{"compound": "V2H", "space_group": "C2/m", "method": "r2SCAN meta-GGA", "ω_max(Γ) without LO-TO splitting [cm^-1]": 1904, "lowest optical phonon frequency [cm^-1]": 242, "in-phase vibration frequency of H and its periodic replicas [cm^-1]": 1129}
{"compound": "H1 In1 O2", "space_group": "Pmn2₁", "measured": "density = 6.25 g/cm³ (X-ray density)", "method": "r2SCAN meta-GGA", "ρ [g/cm³]": 6.12, "energy relative to competing phases [meV per atom]": -3}
{"compound": "Na1 O1 Rb1", "space_group": "P4/nmm", "method": "r2SCAN+rVV10", "formation energy [eV per atom]": -1.27}
{"compound": "r-BN", "system": "2D form, 1 monolayer", "method": "rev-vdW-DF2", "cleavage energy Ecl [J/m2]": 0.36}
{"compound": "Ag1 Cl4 I1", "space_group": "Ibam", "system": "element: I", "method": "r2SCAN+D4 with spin-orbit coupling", "principal component of the electric field gradient at the iodine nucleus [10²¹ V/m²]": -174.85, "ηQ(I)": 0.02, "quadrupole coupling constant (QCC) of iodine-127 [MHz]": 2908.7, "highest ¹²⁷I nuclear quadrupole resonance (NQR) frequency [MHz]": 872.6}
{"compound": "B1 P2 Ta6", "space_group": "P-62m", "method": "r2SCAN meta-GGA", "mean atomic volume [Å³ per atom]": 14.9}
{"compound": "rock-salt SrTe", "space_group": "Fm-3m", "measured": "smallest direct gap = 3.6 eV (optical spectroscopy)", "method": "WC", "theoretical band gap [eV]": 1.57}
{"compound": "Co1 Mn1 Sb1", "space_group": "P4₂/mmc", "measured": "Co1 Mn1 Sb1 (Fm-3m): saturation moment per atom = 1.333 μB (magnetization)", "method": "r2SCAN meta-GGA", "max. atomic moment [μB]": 3.77, "spontaneous magnetization [T]": 1.08, "unsigned degree of spin polarisation at EF [%]": 15, "energy by which FM order is favored over the best competing order [meV per magnetic atom]": 19}
{"compound": "Li1 S2 Tl1", "space_group": "I-42d", "method": "DFT (PBE)", "ρ [g/cm³]": 4.68, "energy relative to competing phases [meV per atom]": 4, "cohesive energy [eV per atom]": 3.07}
{"compound": "K2MgSnS4", "space_group": "P2/m", "method": "r2SCAN, averaged at 300 K", "average effective mass of holes [m_0]": 1.39}
{"compound": "C1 Ta1 W1", "space_group": "P3m1", "method": "r2SCAN meta-GGA", "formation energy [eV per atom]": -0.36}
{"compound": "hexagonal diamond Si", "space_group": "P63/mmc", "system": "+0.5% uniaxial strain along [11-20]", "measured": "unstrained Si (Fd-3m): smallest direct gap = 3.48 eV", "method": "HSE06 hybrid DFT", "theoretical minimum direct energy gap [eV]": 1.657}